First-principles data

According to r²SCAN+rVV10, monoclinic K$_3$Al$_2$P$_3$ in P2$_1$/m has an E$_{form}$ of -0.73 eV per atom.
According to r2SCAN, durangite (NaAl(AsO$_4$)F) has a mean atomic volume of 11.1 Å^3/atom. In the lab, it shows a volume of 10.93 Å³/atom (diffraction).
According to r2SCAN, tetragonal Sr$_2$ZrPd$_3$As$_4$ in P$\bar{4}$m2 has a d$_{NN}$(Pd–As) of 2.55 angstrom, a d$_{NN}$(Zr–As) of 2.68 angstrom and a d$_{NN}$(Sr–As) of 3.29 angstrom.
According to r²SCAN+rVV10, F-43m InP(110) on C2/m AlWO4(20-1) has a W$_{sep}$ of 0.538 J/m2, a closest atomic contact across the interface of 1.66 angstrom and an interface dipole of -0.974 eV.
According to r2SCAN, monoclinic CoPdZrSi$_2$ in C2 has a mean atomic volume of 14.5 Å^3/atom.
According to r²SCAN+rVV10, La4As2PSe in P2/m has a d$_{NN}$(La–As) of 3.03 angstrom, a d$_{NN}$(La–P) of 3.03 angstrom and a d$_{NN}$(La–Se) of 3.09 angstrom.
According to r²SCAN and PBEsol+U, tetragonal La$_2$IrO$_5$ in I4/m has a low-frequency dielectric constant of 35.2.
According to r2SCAN, triclinic NaZnHP$_2$O$_7$ in P$\bar{1}$ (at 300 kelvin) has a lattice thermal conductivity along the a axis of 1.6 W/m-K, a κ$_L$ along b of 1.9 W/m-K and a lattice thermal conductivity along the c axis of 1.4 W/m-K.